Computed values

We ran MACE-MPA-0 (machine-learned potential) on Fe3Co4Ni5 (P4/mmm) and found that its Hill shear modulus is 82.68 GPa, its VRH Young's modulus is 215.8 GPa, its C11 is 241.1 GPa, its C12 is 159.5 GPa, its C13 is 149.4 GPa and its C33 is 263.4 GPa.
We ran SevenNet-0 (machine-learned potential) on Sm2Ir3PdSi4 (P-4m2) and found that its Hill shear modulus is 28.45 GPa, its VRH Young's modulus is 80.55 GPa, its C11 is 193.9 GPa, its C12 is 130.5 GPa, its C13 is 144.1 GPa and its C33 is 217.5 GPa.
We ran MACE-MPA-0+D3(BJ) (machine-learned potential) on SrYAuS3 (Cmcm) and found that its Hill shear modulus is 23.97 GPa, its VRH Young's modulus is 63.29 GPa, its relative total energy (P21/m phase taken as zero) is -17.01 meV/atom, its Poisson's ratio from the Hill-averaged bulk and shear moduli is 0.321, its v_L (polycrystal) is 3.917 km s⁻¹ and its S-wave velocity of the polycrystalline material is 2.013 km s⁻¹.
We ran EAM (force field) on TaW3Ni2 (Fmm2) and found that its Hill shear modulus is 126.6 GPa, its VRH Young's modulus is 326.8 GPa, its frequency of the highest optical mode at Γ in the computed cell is 330.9 1/cm, its formation energy referenced to the I4/mcm phases of W2Ni and Ta2Ni is -16.46 meV/atom, its Poisson's ratio from the Hill-averaged bulk and shear moduli is 0.291 and its v_L (polycrystal) is 5.140 km s⁻¹.
When Ti4CoPt (P4/mmm) is calculated with MACE-MPA-0 (machine-learned potential), the Hill shear modulus is 49.68 GPa, the VRH Young's modulus is 136.1 GPa, the C11 is 234.2 GPa, the C12 is 128.6 GPa, the C13 is 152.6 GPa and the C33 is 225.2 GPa.
When Cd7S3SeTe3 (R3m) is calculated with Stillinger-Weber (force field), the Hill shear modulus is 26.47 GPa, the VRH Young's modulus is 67.34 GPa, the C11 is 83.13 GPa, the C12 is 30.63 GPa, the C13 is 30.13 GPa and the C33 is 95.59 GPa.
We ran PET-OMat-S (machine-learned potential) on NbV4Au5 (P4/mmm) and found that its Hill shear modulus is 41.23 GPa, its VRH Young's modulus is 113.0 GPa, its C11 is 174.1 GPa, its C12 is 106.7 GPa, its C13 is 154.5 GPa and its C33 is 213.3 GPa.
We ran MACE-MPA-0 (machine-learned potential) on Fe5RhNi2 (I4/mmm) and found that its Hill shear modulus is 56.89 GPa, its VRH Young's modulus is 152.3 GPa, its C11 is 260.5 GPa, its C12 is 52.51 GPa, its C13 is 148.2 GPa and its C33 is 217.6 GPa.
When InAl4P5 (R3m) is calculated with PET-OMat-S (machine-learned potential), the Hill shear modulus is 43.17 GPa, the VRH Young's modulus is 109.1 GPa, the C11 is 141.2 GPa, the C12 is 48.62 GPa, the C13 is 39.66 GPa and the C33 is 155.8 GPa.
When PtPd3Co4 (I4/mmm) is calculated with PET-OMat-S (machine-learned potential), the Hill shear modulus is 82.59 GPa, the VRH Young's modulus is 210.2 GPa, the C11 is 228.7 GPa, the C12 is 134.9 GPa, the C13 is 111.7 GPa and the C33 is 215.8 GPa.
When tetragonal PTO is calculated with WC (remark: doubtful: it relaxed to a cell whose proportions differ from the given one's by over 8%), the Hill shear modulus is 61.45 GPa, the VRH Young's modulus is 155.0 GPa, the C11 is 274.2 GPa, the C12 is 115.2 GPa, the C13 is 80.96 GPa and the C33 is 84.76 GPa. In the lab, it shows a Young's modulus of 81 GPa (298 K), a C11 of 235 GPa (single crystal, Brillouin scattering), a C12 of 101 GPa (Brillouin scattering), a C13 of 70 GPa (tetragonal) and a C33 of 70 GPa (single crystal, Brillouin scattering).
We ran SevenNet-l3i5 (machine-learned potential) on AsNO (I212121) and found that its Hill shear modulus is 25.42 GPa, its VRH Young's modulus is 62.97 GPa, its Poisson's ratio from the Hill-averaged bulk and shear moduli is 0.239, its v_L (polycrystal) is 4.487 km s⁻¹, its S-wave velocity of the polycrystalline material is 2.628 km s⁻¹ and its θ_D from elastic constants is 345.9 K.